stillwellite-type SrBPO₅ was studied in r2SCAN (remark: signs depend on the cell's orientation), where its piezoelectric stress coefficient (e11) equals 0.21 C/m² and its piezoelectric stress coefficient (e14) equals -0.09 C/m². CuBC₄N₄ (P-43m) was studied in r2SCAN, where its mean Bader charge (Cu) equals 0.95 e, its mean Bader charge (B) equals 2.14 e, its mean Bader charge (C) equals 0.59 e and its mean Bader charge (N) equals -1.36 e. Within r2SCAN, Ag3Zn5 (Cmmm) is found to have a permittivity at 633 nm (ε1) of -10 and a permittivity at 633 nm (ε2) of 19. Ca₁₀Si₆F (I-42m) was studied in r2SCAN, where its shear modulus equals 28.0 GPa, its Young's modulus equals 70.0 GPa, its Poisson ratio equals 0.25, its density equals 2.29 g/cm³, its hydrostatic bulk modulus equals 46.2 GPa and its universal anisotropy index equals 0.88. the SrO(001)–Ag(001) interface was studied in r2SCAN+rVV10, where its spacing equals 2.75 Å. Within HSE06, CdZnSe₂ (I-42d) is found to have an electronic permittivity of 6.09, a refractive index of 2.47, a birefringence of 0.023, a reflectance below the gap of 0.179 and an electronic polarisability of 15.1 Å³ per formula unit. Within HSE06@PBE, rhombohedral Ba₂BiTaO₆ (-0.8% uniaxial strain along [11-20]) (remark: doubtful: the cells may differ in a second way, such as a distortion that only some of them made, so their differences needn't come from the stated change) is found to have a calculated band gap of 3.55 eV. Measurements on Ba2BiTaO6 (R-3) find a band gap of 3.2 eV (film, 40 nm, optical absorption). A neutral C interstitial in Fe3ZnAl4 (P4/mmm) (32-atom cell, from the pure elements) was studied in r2SCAN (remark: doubtful), where its formation energy equals -0.69 eV. SiSTe (R-3m) (+1.5% biaxial strain in the (0001) plane) was studied in rev-vdW-DF2, where its volume equals 23.3 Å³/atom. Within r2SCAN, Ni4Zn2GaGe (P4/mmm) is found to have a shear modulus of 45 GPa and a Young's modulus of 125 GPa. Within HSE06 + SOC, Ag2CuTaTe4 (P-42m) is found to have a undoped Seebeck coefficient (a, 900 K) of 550 μV/K and a undoped Seebeck coefficient (c, 900 K) of 50 μV/K. Within r2SCAN, TiCuSi (P-62m) is found to have a field gradient Vzz (Ti) of -1.42 ×10²¹ V/m², a field gradient's asymmetry (Ti) of 0.40, a quadrupole coupling size (Ti) of 8.51 MHz, a highest NQR line (Ti) of 1.79 MHz, a field gradient Vzz (Cu) of -0.31 ×10²¹ V/m² and a field gradient's asymmetry (Cu) of 0.29.